Calculated properties

When RbLi6B2O6F (Pnma) is calculated with DFT-r2SCAN, the atomic volume is 10.7 Å³ per atom. When it is measured, the volume is 10.66 Å³/atom (296 K, diffraction).